First-principles data

UOsGa5 (P4/mmm), +1% biaxial strain in the (100) plane / PBEsol / density of states within about 0.4 eV of the Fermi level 0.818 states/eV per atom / largest spin moment on one atom 1.639 μB / energy relative to the unstrained cell 2.843 meV/atom / mean in-plane stress, positive in tension 2.498 GPa
BS (Fmm2) / GLLB-SC / calculated band gap 3.17 eV [measured: BS (rhombohedral layered r-BS, R-3m): band gap = 3.1 eV (powder, 300 K, UV-visible absorption spectroscopy)]